With r²SCAN, we obtain for CoSb2 [Pnnm] (remark: metallic, and in good metals electrons carry most of the heat) a Pugh ratio (K/G) of 1.52, a longitudinal elastic wave velocity (vl) of 4.91 km s⁻¹, a transverse acoustic velocity of 2.91 km s⁻¹, a Debye-averaged speed of sound of 3.22 km s⁻¹, a Debye temperature of 352 K and a κL,min of 0.81 W/m·K. With r2SCAN+rVV10, we obtain for a film of ruthenium(0001) on aluminum arsenide (110), coincidence cell 3 (remark: this method failed a lab check: work of separation) a separation work of 2.66 J m⁻². With LDA, we obtain for W2Mo2SeS7 [P1] an effective mass of electrons of 0.68 m₀. Calculations on triclinic Ga₃Sr₃N₅ [P1̄] with r²SCAN yield a hole effective mass mh* at 37° from the b* axis of 0.74 m₀, a hole band mass in a direction inclined at 18° to [100] of 1.8 m₀ and a hole mass mh at 33° off the b-axis of 9.9 m₀. With r²SCAN, we obtain for Sc2AsPO6 [R3m] a low-frequency dielectric constant of 9. With r²SCAN, we obtain for BaTeO3 [Pnma] an effective mass of electrons of 2.00 m₀. With r2SCAN+rVV10 with HSE06 band edges, we obtain for perovskite calcium stannate (001) on a rhombohedral barium titanate (112̄0) substrate a valence-band offset (CaSnO₃ minus BaTiO₃) of -0.132 eV and a conduction-band offset (CaSnO₃ minus BaTiO₃) of 0.409 eV. With r2SCAN+rVV10, we obtain for orthorhombic NO₂PF₆ [Cmmm] a nearest-neighbour bond length d(N–O) of 1.11 Å and a nearest-neighbour bond length d(P–F) of 1.61 Å. Calculations on LaY2GaO6 [Pmmm] with r²SCAN yield a density ρ of 5.46 g/cm^3, an energy relative to the most stable decomposition products of 237 meV/atom and a cohesive energy of 6.40 eV/atom. With r²SCAN, we obtain for olivine magnesium orthosilicate a coefficient of thermal expansion (CTE) in the a direction at 300 K of 10.3 ppm/K, a thermal expansion coefficient along the b axis at 300 K of 10.4 ppm/K and a c-axis CTE at 300 K of 7.1 ppm/K. When it is measured, the linear thermal expansion coefficient is 10 10⁻⁶/K (forsterite, technical insulator ceramic) and the linear thermal expansion coefficient is 6 10⁻⁶/K (along c, 298 K, powder XRD). With r2SCAN shifted to the HSE06 gap, we obtain for Cs2Tl3F5 [C2/m] a refractive index na at 589 nm of 1.86, a refractive index along c* at a wavelength of 589 nm of 1.89 and a refractive index along the b axis at 589 nm of 1.92. Calculations on triclinic C₁₂H₂₂CdCl₂N₄S₂ [P1̄] with r2SCAN+rVV10 yield a Vzz(Cd) of 6.41 ×10²¹ V/m², a quadrupole asymmetry parameter for cadmium of 0.26, a Vzz(S) of 20.7 ×10²¹ V/m², a quadrupole asymmetry parameter for sulfur of 0.20, a magnitude of CQ(S) of 34.7 MHz and a position of the highest-frequency peak in the sulfur NQR spectrum of 17.4 MHz.